Calculated properties

We ran DFT-PBEsol on Hf2ZrTiN4 [Cmmm] and found that its volume is 11 Å³/atom.

When C12H8S4 [P-1] is calculated with r2SCAN+rVV10, the volume is 12 Å³/atom. In experiments on it, the volume is 11.93 Å³/atom (140 K, diffraction).

We ran DFT (r2SCAN) on gamma-zinc phosphate and found that its volume is 12 Å³/atom. Experimentally, Zn3(PO4)2 (C2/c) has a volume of 12.80 Å³/atom (diffraction).

When wurtzite cadmium oxide [P6_3mc, hexagonal] is calculated with AM05, the volume is 16 Å³/atom. In the lab, CdO (Fm-3m) shows a volume of 12.95 Å³/atom (diffraction).

We ran MACE-MPA-0 (machine-learned potential) on VNi5 [P-1] and found that its volume is 11 Å³/atom.

When orthorhombic ScSeO [Cmce, orthorhombic] is calculated with DFT (r2SCAN), the volume is 15 Å³/atom.

We ran rev-vdW-DF2 on PdIn [Pnma] and found that its volume is 19 Å³/atom.

We ran DFT (r2SCAN) on hexagonal InCuHf4C2 [P-6m2, hexagonal] and found that its volume is 16 Å³/atom.

When LaTe2 [Pma2] is calculated with r2SCAN+rVV10, the volume is 32 Å³/atom. As measured, LaTe2 (P4/nmm) has a volume of 31.74 Å³/atom (diffraction).

When tetragonal ZnHg2MgTe4 [P-4m2, tetragonal] is calculated with hybrid DFT (HSE06), the volume is 33 Å³/atom.

We ran DFT (r2SCAN) on monoclinic Sc2YLaGe2O10 [C2, monoclinic] and found that its volume is 13 Å³/atom.

When tetragonal MgSrSF2 [P4mm, tetragonal] is calculated with DFT (r2SCAN), the volume is 17 Å³/atom.

We ran r2SCAN+rVV10 on triclinic SnGe3O4 [P1, triclinic] (+2.25% equibiaxial strain in (001)) and found that its volume is 17 Å³/atom.

When CdPbGe2P4 [I-4] is calculated with HSEsol, the volume is 23 Å³/atom.

We ran DFT (LDA) on monoclinic TaLiNa2O4 [Cm, monoclinic] and found that its volume is 11 Å³/atom.

When tetragonal Al3NiCu2 [P4/mmm, tetragonal] is calculated with optB88-vdW, the volume is 13 Å³/atom.

When double perovskite ReYSr2O6 is calculated with DFT (r2SCAN), the volume is 14 Å³/atom.

When La6InSe8 [Fm-3m] is calculated with hybrid DFT (HSE06), the volume is 30 Å³/atom.

We ran DFT-PBEsol on wolframite-type scandium tantalate and found that its volume is 12 Å³/atom.

When HfAs [Fm-3m] is calculated with DFT (r2SCAN), the volume is 20 Å³/atom.

When orthorhombic NbHfC2 [Pmmn, orthorhombic] is calculated with DFT-PBEsol, the volume is 12 Å³/atom.

We ran DFT (r2SCAN) on cubic InPdIrY [F-43m, cubic] and found that its volume is 19 Å³/atom.

When monoclinic Ga3Rh2IrFe3Ti2Hf [Cm, monoclinic] is calculated with DFT-PBEsol, the volume is 13 Å³/atom.

When tetragonal IrFeO4 [I4_1md, tetragonal] is calculated with r2SCAN+U, the volume is 11 Å³/atom.

We ran DFT (r2SCAN) on tetragonal Tc2Ra3O7 [I4/mmm, tetragonal] and found that its volume is 15 Å³/atom.

We ran DFT (r2SCAN) on triclinic Fr2SiO4H2 [P-1, triclinic] and found that its volume is 17 Å³/atom.

We ran DFT-PBEsol on NbV2 [P63/mmc] and found that its volume is 15 Å³/atom.

We ran r2SCAN+rVV10 on trigonal rhodium(III) bromide [P-31c, trigonal] and found that its volume is 26 Å³/atom.

We ran r2SCAN+rVV10 on hexagonal Sn2Cu2Pd [P-6m2, hexagonal] and found that its volume is 18 Å³/atom.

We ran GFN1-xTB (tight binding) on tetragonal B2NP [P-4m2, tetragonal] (pressure: 6 GPa) and found that its volume is 9 Å³/atom.

When cubic iron diselenide [Pa-3, cubic] is calculated with DFT (r2SCAN), the volume is 16 Å³/atom. In the lab, FeSe2 (Pnnm) shows a volume of 16.48 Å³/atom (50 K, diffraction).

We ran DFT (r2SCAN) on orthorhombic Li4Au3 [Immm, orthorhombic] and found that its volume is 15 Å³/atom.